Simulation summary

Calculations on As2 Ba3 S8 (space group C2/c) with HSE06, on r²SCAN's cells yield a HSE06 band gap volume deformation potential of 2.89 eV and a dE_g/dP (HSE06) of -91.9 meV per GPa.
Calculations on Ba1 Ga2 H2 (space group P-3m1) with DFT (r2SCAN) yield a crystal density of 5.29 g/cm3, a formation energy with respect to competing phases of -92 meV/atom, a cohesive energy per atom of 3.03 eV atom⁻¹ and a Fermi-level density of states of 0.04 per eV per atom.
Calculations on trigonal BaSi2 (space group P-3m1) with DFT (r2SCAN) yield a volume of 26 Å³ per atom. When it is measured, the volume is 25.20 Å³/atom (diffraction).
Calculations on a neutral Nb vacancy (site 4 of 4) in Nb6BC3 (space group C2) (30-atom cell, from the pure elements) with DFT (r2SCAN) yield a formation energy of 3.1 eV.
With DFT (r2SCAN), we obtain for Cs1 H1 Se1 (space group P4/nmm) a calculated min. direct gap of 2.89 eV.
With DFT-PBEsol, we obtain for Ga2AlP2Sb (space group Cm) (remark: doubtful) a static relative permittivity of 14.
With DFT (r2SCAN), we obtain for Rh3Zn2Ge (space group P-3m1) a volume of 13 Å³ per atom.
With DFT (r2SCAN), we obtain for Fe1 Ni1 Si2 (space group P21) a magnetization M of 0.0 μ_B/atom.